Calculated properties

Compound & Space group & System & experiment & Functional & Remark & Result \\
\hline
Ir4Pd4Ge & I4/mmm & - & - & r2SCAN meta-GGA & - & shear modulus 82 GPa; Young's modulus 221 GPa \\
CaCuSn$_2$ & Cmcm & - & - & r2SCAN meta-GGA & - & plasma frequency 4.85 eV; rms Fermi velocity 9.04 ×10⁵ m/s; resistivity times mean free path 19.7 ×10⁻¹⁶ Ω m²; lowest plasma frequency 2.40 eV; highest plasma frequency 5.80 eV; resistivity times mean free path along best axis 13.9 ×10⁻¹⁶ Ω m² \\
K2TiF6 & P-3m1 & - & refractive index = 1.475 (at 589 nm) & r2SCAN shifted to the HSE06 gap & - & refractive index at long wavelengths 1.52; electronic permittivity 2.31; refractive index at 589 nm 1.53; birefringence at long wavelengths 0.018; birefringence at 589 nm 0.018; Abbe number 58 \\
ZrGeF$_6$ & P2/c & - & - & r2SCAN+rVV10 & - & electron mass (at 11° from c) 2.9 m_e; electron mass (at 11° from the normal to the bc plane) 12 m_e; electron mass (along b) 48 m_e \\
AlIn$_3$N$_2$PAs & P1 & - & - & DFT (PBEsol) & - & highest zone-centre vibration of the computed cell 644.2 cm⁻¹; energy of mixing from In4N2PAs and Al4N2PAs in the I-4 structure -5.484 meV/atom \\
RbF$_2$ & I4/mmm & - & - & r2SCAN meta-GGA & - & energy above hull 0.0 meV/atom; cohesive energy 2.87 eV/atom; density 3.55 g/cm³ \\
Sc$_3$Pt$_2$In$_3$ & Cmcm & - & - & r2SCAN meta-GGA & - & density 8.64 g/cm³; energy above competing phases 158 meV/atom; cohesive energy 4.63 eV/atom; states at Fermi level 0.54 per eV per atom \\
Ta$_4$WRu$_3$ & I4/mmm & - & - & r2SCAN meta-GGA & - & formation energy -0.35 eV per atom \\
NiAs-type titanium monosulphide & - & at 3 gigapascals & TiS (P63/mmc) at ambient pressure: volume = 15.18 Å³/atom (diffraction) & DFT (PBEsol) & - & volume 14.0 Å³ per atom \\
ytterbium oxide hydroxide & Pnma & - & - & r2SCAN meta-GGA & - & effective density of valence states at 300 K 2e+20 per cm³; distance to the next valence band of its spin 0.00 eV; distance to the valence top of the other spin 0.69 eV \\
Cs2LiPuI6 & C2/m & - & - & r2SCAN+rVV10 & - & mean on site force constant (Cs) 12 N/m; mean on site force constant (Li) 18 N/m; mean on site force constant (Pu) 129 N/m; mean on site force constant (I) 42 N/m \\
AgAuIn$_4$ & P4/mmm & - & - & DFT-LDA & - & computed band gap 0.00 eV \\
Ba$_5$Pd$_2$Au$_5$ & C2/m & - & - & r2SCAN meta-GGA & - & formation energy -0.74 eV per atom \\
Ta$_5$Ge & C2/m & - & - & r2SCAN meta-GGA & - & volume 17.6 Å³ per atom \\
CsSi(P$_2$O$_7$)F & P2$_1$ & barium on the cesium site, at the defect's most favorable μ limit & - & r2SCAN with HSE06 band edges & - & formation energy with Fermi level in mid gap 1.20 eV \\
CoTeSe$_2$ & P2$_1$/m & - & - & r2SCAN+rVV10 & - & mean Bader charge (Co) 0.54 e; mean Bader charge (Te) 0.13 e; mean Bader charge (Se) -0.34 e \\
C$_{20}$H$_{28}$Cl$_2$CoN$_8$O$_{12}$ & P-1 & - & - & r2SCAN+rVV10 & - & magnetisation 0.051 T \\
MgPd$_2$ & Pnma & - & - & r2SCAN meta-GGA & - & highest phonon energy 36 meV \\
Hf$_3$TiO$_8$ & I-42m & titanium-on-hafnium antisite, Wyckoff position 4d (0, 0.5, 0.25) & - & r2SCAN with HSE06 band edges & further charges may be stable & relaxation energy (hole capture at charge -1) 0.93 eV; mean phonon energy (hole capture at charge -1) 72 meV; lower bound on the Huang Rhys factor (hole capture at charge -1) 12.9; emission width at 300 K (hole capture at charge -1) 0.65 eV \\
Ti$_5$Zn$_2$Ga$_5$ & C2/m & - & - & r2SCAN meta-GGA & - & resistivity times mean free path along worst axis 41.0 ×10⁻¹⁶ Ω m² \\
Ca$_2$CuUS$_5$ & Cmc2$_1$ & - & - & r2SCAN meta-GGA & - & magnetic moment 0.00 μB per atom \\
EuSbBS$_4$ & Pnma & - & - & r2SCAN meta-GGA & - & electrons per atom (filled shells, Eu 5d) 1.2; electrons per atom (filled shells, Eu 4f) 6.9; band centre from the valence band top (filled shells, Eu 4f) -0.08 eV; electrons per atom (filled shells, Sb 5s) 1.8; band centre from the valence band top (filled shells, Sb 5s) -9.67 eV; electrons per atom (filled shells, Sb 5p) 2.4 \\
Mn2CoGe & P4/mmm & - & - & r2SCAN meta-GGA & - & electrons per atom (filled shells, Mn 3d) 5.7; band centre from the Fermi level (filled shells, Mn 3d) -2.92 eV; electrons per atom (filled shells, Co 3d) 7.8; band centre from the Fermi level (filled shells, Co 3d) -2.70 eV; electrons per atom (filled shells, Ge 4s) 1.5; band centre from the Fermi level (filled shells, Ge 4s) -9.87 eV \\
CsZnScSe3 & Cmcm & - & - & r2SCAN+rVV10 & - & hole mass (along a) 0.25 m_e; hole mass (along c) 1.1 m_e; hole mass (along b) 5.8 m_e \\